Calculated properties

1. Mg4SeTe3 (space group Pmn21): TPSSh theoretical energy band gap 3.3 eV
2. Na₂CaHgF₆ (space group R3): HSE06 theoretical energy band gap 5.1 eV
3. Sr₃LaTi₄O₁₂ (space group Amm2): HSE06 theoretical energy band gap 0.0 eV
4. Ba₂Pt₄Zn₃Ga (space group P4̄m2): r2SCAN theoretical energy band gap 0.0 eV
5. C₁₀H₆Cl₂N₄ (space group P1̄): DD-PBE0 theoretical energy band gap 3.8 eV
6. CdSn₂S₃ (space group Imm2): HSE06 theoretical energy band gap 0.9 eV
7. Ba₃AgBi₂O₉ (space group P3̄m1): r2SCAN theoretical energy band gap 0.0 eV
8. VRuSi (space group I4mm): HSE06 theoretical energy band gap 0.0 eV
9. InAl₂NAs₂, (112̄0)-oriented slab, about 8 Å thick (on the ordered crystal's own axes): HISS (remark: doubtful: the k-points may have missed a band edge, or a crossing of bands) theoretical energy band gap 2.0 eV
10. La₂GaTe (space group R3̄m): HSE06 theoretical energy band gap 0.0 eV
11. LaYTl2Te3S (space group Pm): TPSS theoretical energy band gap 1.2 eV
12. C₁₄H₁₀Cl₂Fe₂O₄Si (space group C2/c): HSE06 theoretical energy band gap 4.4 eV
13. Mg₇MnInGa₇Al₈O₃₂ (space group P1): HSE06 theoretical energy band gap 2.8 eV
14. Al₈N₄AsP₃ (space group Cm): TPSSh theoretical energy band gap 0.6 eV
15. Be₂SeS (space group P4̄m2): HSE06 theoretical energy band gap 3.4 eV
16. MgSbTe₂Br (space group C2/m): AM05 theoretical energy band gap 1.2 eV
17. LiAg₁₆Hg₆RuSi₈O₃₂ (space group P1): HSE06 theoretical energy band gap 1.6 eV
18. Cd₂InVAs₄ (space group I4̄), +0.75% biaxial strain in the (001) plane: HSE03 (remark: doubtful: the k-points may have missed a band edge, or a crossing of bands) theoretical energy band gap 0.4 eV
19. CaIn₂O₄ (space group Pnma): HSE06 theoretical energy band gap 3.5 eV; vs experiment: band gap 3.88 eV (orthorhombic, powder, diffuse reflectance)
20. ZrAuGa (space group F-43m): r2SCAN theoretical energy band gap 0.8 eV
21. BaAlBO3F2 (space group P63/m): HSE06 theoretical energy band gap 8.2 eV; vs experiment: BaAlBO3F2 (P-62c): optical gap 7.52 eV (UV absorption edge)
22. K₂SrCaF₆ (space group P2₁/c): HSE06 theoretical energy band gap 8.7 eV
23. anatase TiO₂ (space group I4₁/amd): GW (G0W0@r²SCAN) theoretical energy band gap 3.7 eV; vs experiment: band gap 3.2 eV (anatase, bulk)
24. K₃TaSeTe₃ (space group R3m), +1% uniaxial strain along [0001], other dimensions held: HSE06 theoretical energy band gap 2.1 eV
25. LiScHfZrS₆ (space group C2): DD-r²SCANH with spin-orbit coupling theoretical energy band gap 2.2 eV
26. NdBO₃ (space group Pnma): HSE06 (remark: 4f levels left out) theoretical energy band gap 6.4 eV
27. InSbSe₂ (space group P4/mmm): optPBE-vdW theoretical energy band gap 0.0 eV
28. C₆H₅Cl₂N (space group P2₁/c): HSE06 theoretical energy band gap 4.5 eV
29. WRu5Si4 (space group P4/mmm): HSE06 theoretical energy band gap 0.0 eV
30. Mn₆FeInO₂ (space group Fm3̄m), -3.6% biaxial strain in the (001) plane: PBEsol+DMFT theoretical energy band gap 0.0 eV
31. NaSmSe2 (space group R-3m): HSE06 (remark: 4f levels left out) theoretical energy band gap 2.5 eV
32. TiS (space group P6̄m2): WC theoretical energy band gap 0.0 eV